## GdCd7Zn8AsTe7Se8 (space group No. 8)
HSE06 results
calculated bandgap energy: 1.8 eV

## NaLaCl4 (sodium lanthanum chloride) (space group No. 15)
HSE06 results
calculated bandgap energy: 6.0 eV

## Sc3Sb2Bi (space group No. 194)
PBEsol results
calculated bandgap energy: 0.0 eV

## BaZrF6 (barium zirconium fluoride) (space group No. 225), -2.25% biaxial strain in the (110) plane, other dimensions held
r2SCAN results
calculated bandgap energy: 7.9 eV

## L12 TiPd3, -3% biaxial strain in the (111) plane, other dimensions held
HSE06 results
calculated bandgap energy: 0.0 eV

## Ca2FePdH6 (calcium iron palladium hydride) (space group No. 164)
HSE06 results
calculated bandgap energy: 1.9 eV

## C13H9IN2O2 (space group No. 2)
HSE06 results
calculated bandgap energy: 2.8 eV

## ZnSiO3 (space group No. 155)
HISS results
calculated bandgap energy: 6.6 eV

## intermetallic V4Ni3 (space group No. 191)
r2SCAN+rVV10 results
calculated bandgap energy: 0.0 eV

## intermetallic TaRh2 (space group No. 65), +1.6% biaxial strain in the (001) plane, other dimensions held
HSEsol+SOC results
calculated bandgap energy: 0.0 eV

## AlP (aluminum phosphide) (space group No. 136)
HSE06 results
calculated bandgap energy: 2.5 eV
experiment: AlP (F-43m): band gap = 2.5 eV (4 K, excitonic edge of the indirect gap)

## intermetallic BaCaAu6Ga2 (space group No. 99), 2 + 2 superlattice
vdW-DF-cx results
calculated bandgap energy: 0.0 eV

## Zr2Si (zirconium silicide) (space group No. 140)
PBEsol results
calculated bandgap energy: 0.0 eV
experiment: band gap = 0 eV (tetragonal, metallic, no gap)

## GeSi7 (space group P-43m)
evGW0 results
calculated bandgap energy: 1.2 eV

## CaRuRhP2 (calcium ruthenium rhodium phosphide) (space group No. 119), on the lattice of SrRuRhP2
HSE06 results
calculated bandgap energy: 0.0 eV

## Ta3O8 (tantalum oxide) (space group No. 51)
r2SCAN results
calculated bandgap energy: 0.0 eV

## K2HgSiSe4 (space group I-42m)
M11 results
calculated bandgap energy: 7.1 eV

## Ba3Lu4O9 (barium lutetium oxide) (space group No. 146), +0.75% shear strain between [1-100] and [0001]
HISS+SOC results
calculated bandgap energy: 5.7 eV
experiment: unstrained Ba3Lu4O9 (R3): band gap = 5.64 eV (powder, diffuse reflectance)

## Mn2PtTe6 (manganese platinum telluride) (space group No. 162)
HSE06 results
calculated bandgap energy: 0.0 eV

## Cu2CdIn2Se5 (copper cadmium indium selenide) (space group No. 8)
LDA results
calculated bandgap energy: 0.0 eV

## CIPS (CuInP2S6) (space group No. 9)
HSE06 results
calculated bandgap energy: 2.7 eV

## intermetallic VMoIrAu (space group No. 47)
HSE06 results
calculated bandgap energy: 0.0 eV

## Ba5Ho8Mn4O21 (barium holmium manganese oxide) (space group No. 87)
HSE06 results
remark: 4f levels left out
calculated bandgap energy: 3.3 eV

## SnPt3Te8 (space group P2/m)
PBEsol results
calculated bandgap energy: 0.0 eV